Compound	Space group	Method	Result	expt.
C28H26N2Te2	P-1, no. 2	r²SCAN+rVV10	Te 5s orbital occupancy per atom 1.8; Te 5s-band center vs. VBM (occupied states) -10.05 eV; Te 5p orbital occupancy per atom 3.6; Te 5p-band center vs. VBM (occupied states) -2.17 eV	-
lithium iron selenide (LiFeSe2)	I-42d, no. 122	r²SCAN+rVV10	maximum local magnetic moment 3.48 μB; volume magnetization μ0M 0.00 T; min(E_non-FM) − EFM -456 meV per magnetic atom	-
β-disodium disulfide	-	r²SCAN	F_vib including zero-point energy at 50 K 33 meV atom⁻¹; F_vib including zero-point energy at 100 K 29 meV atom⁻¹; F_vib including zero-point energy at 200 K 11 meV atom⁻¹; F_vib including zero-point energy at 298 K -18 meV atom⁻¹; F_vib including zero-point energy at 600 K -149 meV atom⁻¹; F_vib including zero-point energy at 1000 K -382 meV atom⁻¹	-
CsVO2Cl2(001) surface	Pnma, no. 62	r²SCAN+rVV10	surface formation energy 0.18 J/m²	-
RbNdSe2(0001)/PbTi3O7(001) interface	-	r²SCAN+rVV10	ideal work of separation 0.31 J/m²; shortest interatomic distance across the interface 2.97 Å; interfacial dipole energy -2.34 eV	-
Mg-Pd-Pt-Ag compound MgPdPtAg	Pmmm, no. 47	r²SCAN	stiffness coefficient c44 71.5 GPa; stiffness coefficient c55 77.0 GPa; stiffness coefficient c66 83.2 GPa	-
Er-Pt compound ErPt2	Fd-3m, no. 227	vdW-DF-cx	volume per atom 18.1 Å³/atom	volume 18.11 Å³/atom (diffraction)
Y4PdSeS2	P2/m, no. 10	r²SCAN	hyperbolic spectral bandwidth Δ(ħω) 0.00 eV; ⟨ε2^inter⟩ (800–2500 nm) 23	-
C20H16Cl4	P-1	r²SCAN+rVV10	m*_DOS (electrons) 7.4 m0; effective density of states in the conduction band at 300 K 5e+20 cm⁻³; energy separation to the next conduction band 0.00 eV; mh* 8.0 m0; hole DOS mass mdh 6.4 m0; effective density of states in the valence band at 300 K 4e+20 cm⁻³	-
Nb5VIn2	I4/mmm	HSE	wavenumber of the lowest-lying optical phonon at the Brillouin zone centre (negative if imaginary) 86.45 1/cm	-
Nb-W-Fe compound NbW2Fe9	R-3m, no. 166	r²SCAN	resistivity–mean free path product along the worst axis 15.1 ×10⁻¹⁶ Ω m²; spin polarisation of the current 29 %	-
Mg-Hf-Fe compound MgHf3Fe8	R3m, no. 160	r²SCAN	DOS(EF) (with SOC) 0.59 per eV per atom; cohesive energy Ec including the spin-orbit interaction 4.87 eV atom⁻¹	-